orthorhombic Ge2N2O (Cmc21), -0.75% uniaxial deformation along [100] / DFT-r2SCAN / volume: 14 Å³ per atom; vs lab value: unstrained Ge2N2O (Cmc21): volume = 13.68 Å³/atom (diffraction)
CoNi3Cu4 (I4/mmm), at 15 GPa / PBEsol+DMFT / largest lasting moment of a d shell in the paramagnet: 1.221 μB / largest instantaneous moment of a d shell: 1.660 μB / mass enhancement of the quasiparticles: 2.771
rhombohedral AgNaSn2F6 (R3) / DFT-HSE06 / calculated band gap: 4.2 eV
orthorhombic Ba2PdPtBi4 (Amm2) / r²SCAN+rVV10 / permittivity at 633 nm (ε1): -0.97 / permittivity at 633 nm (ε2): 13
trigonal BiGe2O6 (P-31m), spin polarisation off / r²SCAN+rVV10 / density: 7.38 g/cm³ / cohesive energy: 4.70 eV/atom
EuGe2-type barium disilicide / linear response in r²SCAN / electron-phonon coupling λ: 0.35
rhombohedral Sc2Fe3Ga (R-3m) / DFT-r2SCAN / electrons per atom (filled shells, Sc 3d): 1.9 / band centre from the Fermi level (filled shells, Sc 3d): -1.61 eV / electrons per atom (filled shells, Fe 3d): 6.8 / band centre from the Fermi level (filled shells, Fe 3d): -2.23 eV / electrons per atom (filled shells, Ga 4s): 1.3 / band centre from the Fermi level (filled shells, Ga 4s): -7.18 eV
cubic Ba3Lu2Zn5O11 (F-43m) / DFT-r2SCAN / field gradient Vzz (Ba): -7.68 ×10²¹ V/m² / field gradient's asymmetry (Ba): 0.59 / quadrupole coupling size (Ba): 43.8 MHz / highest NQR line (Ba): 23.1 MHz / field gradient Vzz (Lu): -0.168 ×10²¹ V/m² / field gradient's asymmetry (Lu): 0.00
2H-MoS2 (P63/mmc), Re on Mo's site / DFT-HSE06 (remark: the donor level of Re_Mo is probably too deep; at or just beyond a band edge in HSE06) / transition level above valence band (0/-1): 1.45 eV / transition level below conduction band (0/-1): -0.01 eV
Cd2InAsS2 (Cmc21) / DFT-HSE06 / formation energy: -0.6 eV per atom
tetragonal Cu4TiS4 (I-42m) / r²SCAN + spin-orbit coupling / undoped Seebeck coefficient (900 K): -207 μV/K
stillwellite-type barium borophosphate / DFT-r2SCAN / largest Pockels coefficient: 0.47 pm/V / largest n3r: 2.17 pm/V / largest n3r over the permittivity along the field: 0.28 pm/V